Simulation summary

PBEsol run on Cs3H2F (Immm, No. 71) (remark: without LO-TO splitting) finished: highest optical phonon frequency at Γ = 614 cm⁻¹
PET-OMat-S (machine-learned potential) run on Zn2AgGa (P4/mmm, No. 123) (remark: without LO-TO splitting) finished: highest optical phonon frequency at Γ = 152 cm⁻¹
r2SCAN run on B2PBi (R3m, No. 160) (remark: without LO-TO splitting) finished: highest optical phonon frequency at Γ = 762 cm⁻¹
r2SCAN run on Cu3WO6 (Pa-3) (remark: without LO-TO splitting) finished: highest optical phonon frequency at Γ = 864 cm⁻¹
MEAM (force field) run on CuPt4 (I4/m, No. 87), +1.6% biaxial strain in (001), no Poisson relaxation (remark: without LO-TO splitting) finished: highest optical phonon frequency at Γ = 154 cm⁻¹
HSE06 run on KTlAg4Nb2S8 (Pm, No. 6) (remark: without LO-TO splitting) finished: highest optical phonon frequency at Γ = 459 cm⁻¹
PBEsol run on NbZn2Al (P4/mmm, No. 123) (remark: without LO-TO splitting) finished: highest optical phonon frequency at Γ = 335 cm⁻¹
r2SCAN run on SrCuH3 (Cmc21, No. 36), at a pressure of 2.5 GPa (remark: without LO-TO splitting) finished: highest optical phonon frequency at Γ = 1608 cm⁻¹
r2SCAN run on Ca4Mg3H14 (P-62m) (remark: without LO-TO splitting) finished: highest optical phonon frequency at Γ = 1527 cm⁻¹
PBEsol run on ScBi2Sb (Cmc21) (remark: without LO-TO splitting) finished: highest optical phonon frequency at Γ = 208 cm⁻¹
PBEsol+D3 run on H5AsCl2 (Imm2, No. 44) (remark: without LO-TO splitting) finished: highest optical phonon frequency at Γ = 2079 cm⁻¹
rVV10 run on rock-salt PbSe, (110) in-plane biaxial strain of -0.5% (remark: without LO-TO splitting) finished: highest optical phonon frequency at Γ = 48 cm⁻¹ [experiment: unstrained PbSe (NaCl type, Fm-3m): zone-centre TO phonon 44 cm⁻¹ (77 K)]
HSE06 run on SrFeCoSi2 (I-4m2, No. 119), (001) in-plane biaxial strain of +2.25% (remark: without LO-TO splitting) finished: highest optical phonon frequency at Γ = 403 cm⁻¹
r2SCAN run on Sc6Sn2SiTe3 (C2/m), at 1.5 GPa (remark: without LO-TO splitting) finished: highest optical phonon frequency at Γ = 303 cm⁻¹
r2SCAN run on RbC4N5 (P21/c, No. 14) (remark: without LO-TO splitting) finished: highest optical phonon frequency at Γ = 2298 cm⁻¹
r2SCAN run on InAl3P2Sb2 (Cm, No. 8) (remark: without LO-TO splitting) finished: highest optical phonon frequency at Γ = 390 cm⁻¹
PBEsol run on RuAl2 (Fddd) (remark: without LO-TO splitting) finished: highest optical phonon frequency at Γ = 470 cm⁻¹
SevenNet-0 (machine-learned potential) run on Pt7Ni2 (P-31m, No. 162), (11-20) in-plane biaxial strain of +2.4% (remark: without LO-TO splitting) finished: highest optical phonon frequency at Γ = 185 cm⁻¹
r2SCAN run on BaSr2TeO6 (P21/c) (remark: has imaginary modes; without LO-TO splitting) finished: highest optical phonon frequency at Γ = 690 cm⁻¹
PBEsol run on WMoRuCo (Pmm2, No. 25) (remark: without LO-TO splitting) finished: highest optical phonon frequency at Γ = 244 cm⁻¹
MACE-MPA-0 (machine-learned potential) run on Ba2AuAs (Fm-3m, No. 225) (remark: without LO-TO splitting) finished: highest optical phonon frequency at Γ = 98 cm⁻¹
r2SCAN run on GaNb(PO4)2(SO4) (Cc, No. 9) (remark: has imaginary modes; without LO-TO splitting) finished: highest optical phonon frequency at Γ = 1346 cm⁻¹
r2SCAN+rVV10 run on Rb2ZrAs2S6 (P-3, No. 147) (remark: without LO-TO splitting) finished: highest optical phonon frequency at Γ = 390 cm⁻¹
PET-MAD, harmonic, on a structure that the potential relaxed and DFT didn't run on ZrSiS (P4/nmm, No. 129) (remark: without LO-TO splitting) finished: highest optical phonon frequency at Γ = 325 cm⁻¹ [experiment: highest zone-centre phonon 347 cm⁻¹ (tetragonal PbFCl-type, single crystal, 300 K, Raman spectroscopy)]
r2SCAN+rVV10 run on FrLiPo (P4/nmm) (remark: without LO-TO splitting) finished: highest optical phonon frequency at Γ = 293 cm⁻¹
PBEsol run on CdIrNiPb (F-43m) (remark: without LO-TO splitting) finished: highest optical phonon frequency at Γ = 155 cm⁻¹
r2SCAN run on CuWO4 (P-1, No. 2) (remark: without LO-TO splitting) finished: highest optical phonon frequency at Γ = 972 cm⁻¹
GAM run on MgPb3O4 (P-43m) (remark: without LO-TO splitting) finished: highest optical phonon frequency at Γ = 418 cm⁻¹
r2SCAN+rVV10 run on SrSn2As2 (R-3m, No. 166) (remark: without LO-TO splitting) finished: highest optical phonon frequency at Γ = 195 cm⁻¹
GFN1-xTB (tight binding) run on Pb3SnSeTe3 (P4/mmm, No. 123), (001) in-plane biaxial strain of +1% (remark: without LO-TO splitting) finished: highest optical phonon frequency at Γ = 177 cm⁻¹
PBEsol run on KTl2InBr4 (P2/m, No. 10), (100) in-plane biaxial strain of -2.4% (remark: without LO-TO splitting) finished: highest optical phonon frequency at Γ = 124 cm⁻¹
r2SCAN run on GaRhS3 (Pnma, No. 62) (remark: without LO-TO splitting) finished: highest optical phonon frequency at Γ = 416 cm⁻¹